Formula, Space group, System, experiment, Functional, Remark, Result
Pt6AgIn intermetallic, "P4/mmm, tetragonal", "neutral Pt antisite on the In site, 32 atoms per supercell", -, TM, -, electronic density of states near the Fermi level (within about 0.4 eV) 0.891 states/eV per atom
SrMgNiGa intermetallic, "R3m, rhombohedral", -, -, HSE06, -, electronic density of states near the Fermi level (within about 0.4 eV) 0.482 states/eV per atom
indium bismuth selenide (InBi4Se7), "P-3m1, trigonal", +2% biaxial strain parallel to (0001), -, r2SCAN-L, "doubtful: the average over energy may be far from the value at the Fermi level itself, and can even change the other way", electronic density of states near the Fermi level (within about 0.4 eV) 0.247 states/eV per atom
Ta11Mo, Immm, -, -, r2SCAN+SOC, -, electronic density of states near the Fermi level (within about 0.4 eV) 1.193 states/eV per atom
Mg5AuZn2, I4/mcm, "Hg substituting for Au, 25% Hg", -, r2SCAN+SOC, -, electronic density of states near the Fermi level (within about 0.4 eV) 0.307 states/eV per atom
Ba4BiTeO, "Cmcm, orthorhombic", "neutral Ba vacancy (13-fold site), 28 atoms per supercell", -, HSE12s, -, electronic density of states near the Fermi level (within about 0.4 eV) 0.400 states/eV per atom
Pt2S2SeTe, P3m1, "As substituting for Te (site 2 of 2), 1 in 6", -, HSE06+D3(BJ), doubtful: it relaxed to a cell whose proportions differ from the given one's by over 8%, electronic density of states near the Fermi level (within about 0.4 eV) 0.104 states/eV per atom
CoPtNi2Al2, P4mm, "Zn substituting for Co, 1 in 4", -, r²SCAN, -, electronic density of states near the Fermi level (within about 0.4 eV) 0.617 states/eV per atom; spin polarization near the Fermi level -15.65 %; cell spin magnetic moment 4.232 μ_B; max. atomic spin moment m_s 1.604 μ_B
CaPd2GeSi, P4/nmm, "neutral Ge-on-Pd antisite (4-fold site), 40-atom cell", -, r2SCAN+SOC, -, electronic density of states near the Fermi level (within about 0.4 eV) 0.403 states/eV per atom
Pd2Au7 intermetallic, "P-31m, trigonal", -, -, PBEsol, -, electronic density of states near the Fermi level (within about 0.4 eV) 0.383 states/eV per atom
rock-salt VC, -, -, -, HSE06, -, electronic density of states near the Fermi level (within about 0.4 eV) 0.406 states/eV per atom
MoW2S8, P-3m1, -, -, r2SCAN+D3(BJ), doubtful: it relaxed to a cell whose proportions differ from the given one's by over 8%, electronic density of states near the Fermi level (within about 0.4 eV) 0.460 states/eV per atom
hafnium phosphide (Hf7P3), "P63mc, hexagonal", -, -, HSEsol, -, electronic density of states near the Fermi level (within about 0.4 eV) 0.607 states/eV per atom
Ca3GaO, Pm-3m, -, -, AM05, -, electronic density of states near the Fermi level (within about 0.4 eV) 0.564 states/eV per atom
MgYZn4 intermetallic, "P6/mmm, hexagonal", -, -, PBEsol, -, electronic density of states near the Fermi level (within about 0.4 eV) 0.456 states/eV per atom
B2 PdCu, Pm-3m, -, -, PBEsol, -, electronic density of states near the Fermi level (within about 0.4 eV) 1.157 states/eV per atom
niobium manganese germanide (Nb2Mn3Ge), "R-3m, rhombohedral", "Ta on the Nb site, doped with 6.25% tantalum", -, r²SCAN, -, electronic density of states near the Fermi level (within about 0.4 eV) 0.784 states/eV per atom; spin polarization near the Fermi level 2.66 %; cell spin magnetic moment 38.33 μ_B; max. atomic spin moment m_s 2.213 μ_B
Ni4In5Sn3 intermetallic, "P-43m, cubic", -, -, PBEsol, -, electronic density of states near the Fermi level (within about 0.4 eV) 0.368 states/eV per atom; Voigt–Reuss–Hill shear modulus 43.53 GPa; modulus of elasticity (Hill average) 113.5 GPa; elastic tensor component C11 162.7 GPa; elastic tensor component C12 63.64 GPa; elastic tensor component C44 39.94 GPa
double perovskite Ba2CoWO6, -, -, "ordered moment 2 μB (cubic double perovskite, rock-salt ordered, powder, for Co, 2 K, neutron diffraction)", r²SCAN, -, electronic density of states near the Fermi level (within about 0.4 eV) 0.341 states/eV per atom; spin polarization near the Fermi level -99.94 %; max. atomic spin moment m_s 2.692 μ_B
V4Nb2MoWTe16, Amm2, -, -, BEEF-vdW, -, electronic density of states near the Fermi level (within about 0.4 eV) 0.534 states/eV per atom; spin polarization near the Fermi level 1.59 %; max. atomic spin moment m_s 1.098 μ_B
Ta5Mo3 intermetallic, "C2/m, monoclinic", "Zr on the Ta site (site 3 of 3), 1 out of 15", -, r2SCAN+SOC, -, electronic density of states near the Fermi level (within about 0.4 eV) 0.819 states/eV per atom
TaMo4S6Se4, Cm, "I substituting for Se (site 2 of 4), 1 in 8", -, rVV10, -, electronic density of states near the Fermi level (within about 0.4 eV) 0.179 states/eV per atom
GeSi3C3Sn, "P1, triclinic", "neutral Sn self-interstitial, 32 atoms per supercell", -, TASK, -, electronic density of states near the Fermi level (within about 0.4 eV) 0.106 states/eV per atom
vanadium fluoride (VF3), "Pm-3m, cubic", "neutral H interstitial defect, 32 atoms per supercell", -, r2SCAN+rVV10, -, electronic density of states near the Fermi level (within about 0.4 eV) 0.585 states/eV per atom; spin polarization near the Fermi level 100 %; cell spin magnetic moment 15 μ_B; max. atomic spin moment m_s 1.654 μ_B
ordered Ni7Ga0.5Al0.5, "P4/mmm, tetragonal", "neutral Ni vacancy (site 2 of 5), 32 atoms per supercell", -, r²SCAN, -, electronic density of states near the Fermi level (within about 0.4 eV) 0.913 states/eV per atom; spin polarization near the Fermi level -62.90 %; cell spin magnetic moment 15.81 μ_B; max. atomic spin moment m_s 0.927 μ_B
zirconium nickel silicide (Zr2NiSi3), "Fmmm, orthorhombic", "Sc on the Zr site (next to 2 Ni and 10 Si), 1 out of 8", -, HSE06, -, electronic density of states near the Fermi level (within about 0.4 eV) 0.238 states/eV per atom
Pt10PbSi, Pmmm, -, -, HSE06, -, electronic density of states near the Fermi level (within about 0.4 eV) 0.540 states/eV per atom
Zr2NiAl8 intermetallic, "P4/mmm, tetragonal", "neutral Al vacancy (site 2 of 3), 33 atoms per supercell", -, HSE12s, -, electronic density of states near the Fermi level (within about 0.4 eV) 0.285 states/eV per atom
anti-ThCr2Si2-type La2BiO2, -, -, -, SG4, -, electronic density of states near the Fermi level (within about 0.4 eV) 0.171 states/eV per atom
Sr2ZnGa3Al4 intermetallic, "P-4m2, tetragonal", "Cd on the Ga site (4-fold site), 1 out of 12", -, PBEsol, -, electronic density of states near the Fermi level (within about 0.4 eV) 0.261 states/eV per atom
Pb3SiGe8, "P1, triclinic", -, -, PBEsol, -, electronic density of states near the Fermi level (within about 0.4 eV) 0.122 states/eV per atom; Voigt–Reuss–Hill shear modulus 29.98 GPa; modulus of elasticity (Hill average) 75.71 GPa; highest phonon frequency at q = 0 for the cell used in the calculation 348.9 cm-1; ΔH_mix relative to PbGe2 (Imm2) and SiGe2 (Imm2) 18.13 meV atom⁻¹; isotropic Poisson ratio (VRH) 0.263
VNiAs, Pnma, -, -, r2SCAN+SOC, -, electronic density of states near the Fermi level (within about 0.4 eV) 0.659 states/eV per atom